Computed values

r2SCAN meta-GGA predicts that Zn6Pt2Ir in C2/m has a shear modulus of 56.3 GPa, a Young's modulus of 150 GPa, a Poisson ratio of 0.33, a density of 12.8 g/cm³, a hydrostatic bulk modulus of 149 GPa and a universal anisotropy index of 1.1.
r2SCAN meta-GGA predicts that AlHf3C4 in Pm-3m has a shear modulus of 152 GPa and a Young's modulus of 373 GPa.
r2SCAN meta-GGA gives CuZrGeAs in P4/nmm a shear modulus of 77.3 GPa, a Young's modulus of 193 GPa, a Poisson ratio of 0.25, a density of 7.54 g/cm³, a hydrostatic bulk modulus of 126 GPa and a universal anisotropy index of 0.16.
r2SCAN meta-GGA gives Al9Sr2Ba in R-3m a shear modulus of 35.8 GPa, a Young's modulus of 88.2 GPa, a Poisson ratio of 0.23, a density of 3.41 g/cm³, a hydrostatic bulk modulus of 54.8 GPa and a universal anisotropy index of 0.14.
r2SCAN meta-GGA gives SnInPd4 in Pmc2_1 a shear modulus of 42 GPa and a Young's modulus of 116 GPa.
Experiment gives SnCoCu2Se4 (I-42m) a Young's modulus of 60.2 GPa (polycrystal, 97% dense, from ultrasonic speeds of sound), a Poisson's ratio of 0.3 (stannite, ceramic, 300 K, ultrasonic), a density of 5.66 g/cm³ (tetragonal, X-ray density) and a bulk modulus of 51.2 GPa (stannite, ceramic, 300 K, ultrasonic). r2SCAN meta-GGA gives SnCoCu2Se4 in I-42m a shear modulus of 26.8 GPa, a Young's modulus of 70.8 GPa, a Poisson ratio of 0.32, a density of 5.69 g/cm³, a hydrostatic bulk modulus of 64.9 GPa and a universal anisotropy index of 0.89.
r2SCAN meta-GGA predicts that Ga3Ir4MnLa2 in P-4m2 has a shear modulus of 42.2 GPa, a Young's modulus of 115 GPa, a Poisson ratio of 0.36, a density of 11.5 g/cm³, a hydrostatic bulk modulus of 140 GPa and a universal anisotropy index of 0.22.
r2SCAN+U predicts that MnPO4·H2O in C2/c has a shear modulus of 40.3 GPa, a Young's modulus of 102 GPa, a Poisson ratio of 0.26, a density of 3.13 g/cm³, a hydrostatic bulk modulus of 64.6 GPa and a universal anisotropy index of 0.94.
r2SCAN meta-GGA predicts that NbW2Ir3 in P4/mmm has a shear modulus of 175 GPa, a Young's modulus of 446 GPa, a Poisson ratio of 0.27, a density of 18.9 g/cm³, a hydrostatic bulk modulus of 328 GPa and a universal anisotropy index of 0.69.
r2SCAN meta-GGA gives CuTi5 in Cmmm a shear modulus of 44.5 GPa, a Young's modulus of 118 GPa, a Poisson ratio of 0.33, a density of 5.13 g/cm³, a hydrostatic bulk modulus of 115 GPa and a universal anisotropy index of 1.4.
r2SCAN meta-GGA gives Mg3Au2Zn in Cmmm a shear modulus of 31.4 GPa, a Young's modulus of 83.2 GPa, a Poisson ratio of 0.32, a density of 8.45 g/cm³, a hydrostatic bulk modulus of 78.8 GPa and a universal anisotropy index of 3.8.
r2SCAN meta-GGA predicts that CeNaS2 in R-3m has a shear modulus of 26 GPa and a Young's modulus of 65 GPa.